Q: What does r2SCAN+U and HSE06 give for Ba2FeO3F [#129]?
A: The electronic permittivity is 3.84, the ionic permittivity is 12.3, the refractive index is 1.96, the birefringence is 0.149, the reflectance below the gap is 0.105 and the electronic polarisability is 12.9 Å³ per formula unit.

Task: estimate the r2SCAN+rVV10 result for amorphous hafnium silicon aluminum oxide (Hf0.55Si0.26Al0.19O1.905) (remark: a learned potential made the glass; this method failed its lab check; its conductivities tend to be low).
Answer: Allen-Feldman thermal conductivity (600 K) 0.857 W/(m K)

Q: What does r2SCAN+rVV10 give for Janus SnSeS [#156]?
A: The hole mass (in the ab plane) is 0.76 m_e and the hole mass (along c) is 4.1 m_e.

Task: estimate the r2SCAN+rVV10 result for C10H7Br5O [#2].
Answer: electron mass (at 11° from c) 2.6 m_e, electron mass (at 14° from the normal to the ac plane) 6.7 m_e and electron mass (at 8° from the normal to the bc plane) 26 m_e

Q: What does r2SCAN give for CsRb3Cr2O8 [#164]?
A: The nearest neighbours (Cr–O) is 1.63 Å, the nearest neighbours (Rb–O) is 2.67 Å and the nearest neighbours (Cs–O) is 2.96 Å.

Task: estimate the HSE06 result for Pb replacing Si in amorphous Si2N2O (mean over sites) (remark: this method missed its lab check in oxides; a learned potential made the glass; only 3 of 6 sites gave a value).
Answer: vertical level above valence band (charge -2 to -1) 1.16 eV and vertical level below conduction band (charge -2 to -1) 3.49 eV

Task: estimate the HSE06 result for a defect pair of P replacing Si and the H interstitial in zircon (ZrSiO4).
Answer: metastable transition level above valence band (-1/-2) 5.49 eV and metastable transition level below conduction band (-1/-2) 0.96 eV

Q: What does r2SCAN+rVV10 give for SrMgS2O8 [P-3m1]?
A: The formation energy is -2.33 eV/atom.

Task: estimate the HISS result for Co3NiAl2 [#8].
Answer: net magnetic moment 1.01 μB/atom

Q: What does r2SCAN give for VMoN3 [#63]?
A: The net magnetic moment is 0.33 μB/atom.

Task: estimate the Meep, on r2SCAN with the gap of HSE06 result for GaTiTaO6 [#102].
Answer: wire-grid extinction ratio at 193 nm 31.5 dB and wire-grid transmittance at 193 nm 28 %

Q: What does r2SCAN+rVV10 give for I4_1/amd Sn(100)/Pm-3m HoHg(110)?
A: The work of separation is 1.84 J/m², the shortest distance across is 3.06 Å and the contact potential is 0.323 eV.

Task: estimate the r2SCAN+rVV10 result for P6_3mc MoN(10-10)/I4/mmm NbPd3(001).
Answer: work of separation 4.64 J/m² and shortest distance across 1.97 Å

Task: estimate the r2SCAN result for In2O3 [#60].
Answer: rms displacement along one axis at 0 K (In) 0.032 Å and rms displacement along one axis at 0 K (O) 0.053 Å

Task: estimate the r2SCAN+rVV10 result for Pm-3m HfRu(110)/Pna2_1 BeSiN2(010).
Answer: shortest distance across 2.12 Å and interface dipole 0.38 eV

Task: estimate the r2SCAN result for YZrSbO6 [#14] (no spin).
Answer: formation energy -2.96 eV/atom

Task: estimate the r2SCAN+SOC result for the (100) surface plane of Zr2PtSi2Ge [#31] (8.1 Å film).
Answer: density of states within about 0.2 eV of the Fermi level 0.475 states/eV per atom

Q: What does r2SCAN give for the (1-13) surface plane of Ta3S5 [#1] (3 S (out of 5 S) termination above TaS5)?
A: The work function is 4.45 eV.

Task: estimate the PET-OMat-S (machine-learned potential) result for SnGe5S3Te3 [Cm].
Answer: lowest optical phonon at the zone centre (negative if imaginary) 38.06 cm⁻¹

Q: What does r2SCAN give for La2Au3Zn2 [#63]?
A: The resistivity times mean free path along worst axis is 41.2 ×10⁻¹⁶ Ω m².

Q: What does r2SCAN give for Bi2PdAuO6 [#14]?
A: The mean Bader charge (Bi) is 1.95 e, the mean Bader charge (Pd) is 1.31 e, the mean Bader charge (Au) is 1.08 e and the mean Bader charge (O) is -1.05 e.

Task: estimate the HSE06 result for V2CAl [#166].
Answer: formation energy -0.54 eV/atom
As measured, V2CAl (P63/mmc) has a formation enthalpy of -188 kJ/mol (at 298 K, from a reaction's equilibrium temperature).

Q: What does GAM give for Ca2OPo [#129] (remark: doubtful)?
A: The hole mass (harmonic mean over directions) is 0.358 m_e.

Task: estimate the r2SCAN result for ScCoAl [#62].
Answer: nearest neighbours (Co–Al) 2.37 Å and nearest neighbours (Sc–Co) 2.64 Å